DFT results

Crystal  Symmetry  Case  Method  Result  observed
CaLaSe2  #141  -  r2SCAN  a-axis length 6.032 Å; lattice constant c 12.03 Å; theoretical density 5.112 g cm⁻³; mean nearest-neighbour distance 2.958 Å; shortest interatomic distance 2.939 Å  -
Ge2Hf2Ta  #127  -  r2SCAN  a-axis length 6.913 Å; lattice constant c 3.725 Å  -
LaScPt2Zn  I-4m2  +1.5% biaxial strain in the (001) plane  r2SCAN  a-axis length 4.154 Å; lattice constant c 12.24 Å; theoretical density 10.05 g cm⁻³; mean nearest-neighbour distance 2.793 Å; minimum first-shell coordination distance d_min of Zn 2.682 Å; largest Zn–ligand distance in the first coordination shell 2.937 Å  -
CdEuGeS4  #40  -  optB86b-vdW  a-axis length 10.108 Å; b-axis lattice constant 10.006 Å; lattice constant c 6.462 Å  -
HfSn2Te6  #164  -  r2SCAN+D3(BJ)  a-axis length 4.063 Å; lattice constant c 20.29 Å; theoretical density 6.764 g cm⁻³; mean nearest-neighbour distance 2.925 Å; minimum first-shell coordination distance d_min of Te 2.901 Å; largest Te–ligand distance in the first coordination shell 2.939 Å  -
orthorhombic ZnSiN2  Pna21  -  vdW-DF3-opt2  a-axis length 5.254 Å; b-axis lattice constant 6.266 Å; lattice constant c 5.047 Å  a = 5.246, b = 6.28, c = 5.022 Å (powder XRD, on the paper's own axes)
chalcopyrite CuGaSe2  -  -  r2SCAN  a-axis length 5.610 Å; lattice constant c 11.10 Å; theoretical density 5.536 g cm⁻³; mean nearest-neighbour distance 2.415 Å; mean bond length at the Ga site for 4-fold coordination 2.433 Å  a = 5.596, c = 11.004 Å (298 K, X-ray diffraction), density = 5.56 g/cm³ (chalcopyrite)
orthorhombic LaO3Ti  #62  under uniaxial strain of +1.6% in the [001] direction  r2SCAN  a-axis length 5.566 Å; b-axis lattice constant 7.861 Å; lattice constant c 5.651 Å; theoretical density 6.307 g cm⁻³; mean nearest-neighbour distance 2.105 Å; minimum first-shell coordination distance d_min of O 2.002 Å  LaO3Ti (orthorhombic perovskite, Pnma): a = 5.633, b = 5.617, c = 7.915 Å (300 K, Pbnm setting, x-ray diffraction, on the paper's own axes)
HfCo2BGe  I4mm  -  r2SCAN  a-axis length 3.603 Å; lattice constant c 9.263 Å; theoretical density 10.49 g cm⁻³; mean nearest-neighbour distance 2.216 Å; mean bond length at the Ge site for 5-fold coordination 2.288 Å  -
H-phase AlNTi2  -  -  r2SCAN  a-axis length 2.978 Å; lattice constant c 13.61 Å; theoretical density 4.345 g cm⁻³; mean nearest-neighbour distance 2.263 Å; minimum distance from Al to any other atom 2.821 Å  a = 2.987 Å (powder, X-ray diffraction), density = 4.31 g/cm³ (hexagonal H phase, 298 K, calculated from lattice parameters)
Ga3In2Sb5  #22  point defect Cd_Ga (site 2 of 2), 1 out of 9  r2SCAN  a-axis length 6.319 Å; b-axis lattice constant 6.318 Å; lattice constant c 31.69 Å; average bond length at the dopant site (4 nearest neighbors) 2.786 Å; volume change per atom 0.986 %  -
Ag2BaS4Sn  #23  -  r2SCAN+D4  a-axis length 6.843 Å; b-axis lattice constant 7.191 Å; lattice constant c 8.155 Å  a = 6.885, b = 7.122, c = 8.136 Å (single crystal, single-crystal X-ray diffraction, on the paper's own axes)
B3P2Sb  #156  biaxially strained by +1.5% in the (0001) plane  r2SCAN  a-axis length 3.434 Å; lattice constant c 8.294 Å; theoretical density 4.239 g cm⁻³; mean nearest-neighbour distance 2.003 Å; minimum first-shell coordination distance d_min of Sb 2.168 Å; largest Sb–ligand distance in the first coordination shell 2.295 Å  -
CaO8V2Zr  #119  point defect Ti_V (site 1 of 2), 1 out of 6  r2SCAN  a-axis length 7.014 Å; lattice constant c 6.196 Å; average bond length at the dopant site (4 nearest neighbors) 1.807 Å; volume change per atom 0.962 %  -
Li2CoGeS4  Pc  -  HSE06  a-axis length 6.237 Å; b-axis lattice constant 6.556 Å; lattice constant c 10.02 Å  -
Mo5Ni2Ru3  #8  5 GPa  r2SCAN  a-axis length 9.941 Å; b-axis lattice constant 2.687 Å; lattice constant c 10.31 Å; theoretical density 10.88 g cm⁻³; mean nearest-neighbour distance 2.573 Å; minimum first-shell coordination distance d_min of Ni 2.507 Å  -
LuCuO2  P63/mmc  Ti substituting for Lu, 1 in 8  r2SCAN  a-axis length 3.386 Å; lattice constant c 11.38 Å; volume change per atom -2.379 %  -
Ge5P6Sn  #8  -  r2SCAN+D3(BJ)  a-axis length 6.362 Å; b-axis lattice constant 11.02 Å; lattice constant c 7.975 Å; theoretical density 4.113 g cm⁻³; mean nearest-neighbour distance 2.355 Å; lattice angle β of the conventional cell 105.4 deg  -
SeTa2  #129  point defect Ga_Ta (14-fold site), 1 out of 16  r2SCAN+D3(BJ)  a-axis length 3.342 Å; lattice constant c 10.01 Å; average bond length at the dopant site (14 nearest neighbors) 3.017 Å; volume change per atom -0.324 %  -
Co10Mn8NiPd  #139  biaxially strained by -1.2% in the (001) plane  PBEsol  a-axis length 3.905 Å; lattice constant c 29.00 Å; theoretical density 8.968 g cm⁻³; mean nearest-neighbour distance 2.408 Å; minimum first-shell coordination distance d_min of Ni 2.544 Å; largest Ni–ligand distance in the first coordination shell 2.957 Å  -
Co8Pd  #139  point defect Ni_Co (next to 10 Co and 2 Pd), 1 out of 24  PBEsol  a-axis length 7.475 Å; lattice constant c 3.524 Å; average bond length at the dopant site (12 nearest neighbors) 2.504 Å; volume change per atom -0.045 %  -
Al2SSe2  #109  under uniaxial strain of -3.6% in the [110] direction  HSE06  a-axis length 6.946 Å; lattice constant c 11.30 Å; theoretical density 2.980 g cm⁻³; mean nearest-neighbour distance 2.285 Å; minimum first-shell coordination distance d_min of S 2.200 Å; largest S–ligand distance in the first coordination shell 2.200 Å  -
AlCuTi  #107  point defect Zn_Cu, 1 out of 9  r2SCAN  a-axis length 2.843 Å; lattice constant c 10.66 Å; average bond length at the dopant site (12 nearest neighbors) 2.716 Å; volume change per atom 0.662 %  -
GaIn4P5  #44  -  r2SCAN  a-axis length 4.107 Å; b-axis lattice constant 20.57 Å; lattice constant c 5.817 Å; theoretical density 4.620 g cm⁻³; mean nearest-neighbour distance 2.479 Å  -
Fe3Ni5  #123  3 GPa  r2SCAN  a-axis length 2.488 Å; lattice constant c 13.99 Å; theoretical density 8.841 g cm⁻³; mean nearest-neighbour distance 2.471 Å; minimum first-shell coordination distance d_min of Fe 2.484 Å; largest Fe–ligand distance in the first coordination shell 2.492 Å  -
ε-InSe  #187  -  r2SCAN+D3(BJ)  a-axis length 4.023 Å; lattice constant c 16.87 Å  a = 4.005, c = 16.64 Å (X-ray diffraction)
BaLaO  #129  -  r2SCAN  a-axis length 4.208 Å; lattice constant c 13.67 Å; theoretical density 4.009 g cm⁻³; mean nearest-neighbour distance 2.995 Å  -
RhCo3Ni2  Amm2  +2.4% biaxial strain in the (001) plane  PBEsol  a-axis length 4.134 Å; b-axis lattice constant 7.727 Å; lattice constant c 4.262 Å; theoretical density 9.686 g cm⁻³; mean nearest-neighbour distance 2.467 Å; minimum first-shell coordination distance d_min of Ni 2.452 Å  -
BiMg2O6Y  #146  -  r2SCAN  a-axis length 5.405 Å; lattice constant c 14.45 Å; theoretical density 6.027 g cm⁻³; mean nearest-neighbour distance 2.071 Å  -
Hf4Se6SnTe4  #156  -  r2SCAN+rVV10  a-axis length 3.857 Å; lattice constant c 32.39 Å; theoretical density 7.228 g cm⁻³; mean nearest-neighbour distance 2.737 Å  -
cubic Fe3O4  -  -  revPBE  a-axis length 8.457 Å  a = 8.396 Å (spinel, powder, crystallite size 95 nm, X-ray diffraction)
NbFeIrNi  Pmmm  -4.5% biaxial strain in the (001) plane  PBEsol  a-axis length 3.525 Å; b-axis lattice constant 3.554 Å; lattice constant c 3.940 Å; theoretical density 13.45 g cm⁻³; mean nearest-neighbour distance 2.503 Å; minimum first-shell coordination distance d_min of Ni 2.503 Å  -